Crystal, Space group, Functional, Isochoric molar heat capacity at 50 K [J/(mol K)], Isochoric molar heat capacity at 100 K [J/(mol K)], Isochoric molar heat capacity at 200 K [J/(mol K)], Isochoric molar heat capacity at 298 K [J/(mol K)], Isochoric molar heat capacity at 600 K [J/(mol K)], Isochoric molar heat capacity at 1000 K [J/(mol K)], experiment
strontium sulfoapatite (Sr10(PO4)6S), -, DFT (r2SCAN), 168, 385, 607, 730, 910, 976, -
Ag2W2O7, P-1, DFT (r2SCAN), 60, 114, 178, 212, 253, 266, -
BaY2PtO5, P4/mbm, DFT (r2SCAN), 41.4, 99.0, 159.3, 186.3, 213.3, 220.5, -
ordered Cs1.5Na0.5CrO4, P-3m1, DFT (r2SCAN), 56.7, 88.9, 120.4, 137.2, 160.3, 168.7, -
TmZn2, Imma, DFT (r2SCAN), 31.5, 56.7, 69.3, 72.3, 74.1, 74.7, -
YBS3, P21/c, DFT (r2SCAN), 22.0, 54.5, 87.0, 101.0, 117.0, 121.5, -
Ca3Cu2O4Br2, I4/mmm, r2SCAN+rVV10, 51, 129, 206, 236, 264, 271, -
Ca3Cu2Zn2P4, P-3m1, DFT (r2SCAN), 58, 152, 229, 252, 268, 272, -
Li3LaTe3, R-3, r2SCAN+rVV10, 63.0, 108.5, 149.1, 161.7, 171.5, 173.6, -
B1 KBr, -, r2SCAN+rVV10, 27.8, 42.0, 47.8, 48.8, 49.6, 49.8, heat capacity 52.3 J/(mol K) (300 K)
Sc2AlMoO6, R3, r2SCAN+U, 12, 54, 137, 184, 229, 242, -
K(NH3)2NH2, C2221, r2SCAN+rVV10, 32, 77, 124, 148, 188, 223, -
BaSr2CoO5, I4/mcm, r2SCAN+U, 46.8, 108.9, 166.5, 189.9, 214.2, 220.5, -
ZrRh3B, Pm-3m, DFT (r2SCAN), 35.0, 72.5, 97.5, 108.5, 119.5, 123.0, -
BaRhIn2, Cmcm, DFT (r2SCAN), 54.4, 83.6, 95.2, 97.6, 99.2, 99.6, -
ScAlIrO6, P-31c, DFT (r2SCAN), 14.4, 48.6, 117.9, 160.2, 204.3, 216.9, -
CaB4S7, Pmn21, DFT (r2SCAN), 31, 88, 170, 220, 274, 289, -
B2 ScRu, -, DFT (r2SCAN), 11.6, 30.4, 43.4, 46.8, 49.0, 49.6, -
IrSi3As2, P1, DFT (r2SCAN), 23.4, 63.6, 110.4, 129.0, 144.0, 147.6, -
Li10B14O25Cl2, F23, DFT (r2SCAN), 46, 199, 495, 709, 1040, 1173, -
La5Ru3Al2, I213, DFT (r2SCAN), 122, 191, 230, 240, 247, 249, -
Cu3MgFe2O8, R-3m, r2SCAN+U, 25, 95, 213, 272, 326, 340, -
hexagonal-diamond Ge, -, DFT (r2SCAN), 6.3, 14.0, 21.0, 23.0, 24.4, 24.8, "Ge (diamond, Fd-3m): heat capacity 22.5 J/(mol K) (300 K)"
BaZrSi2O7, P21/c, DFT (r2SCAN), 32, 79, 147, 188, 243, 262, -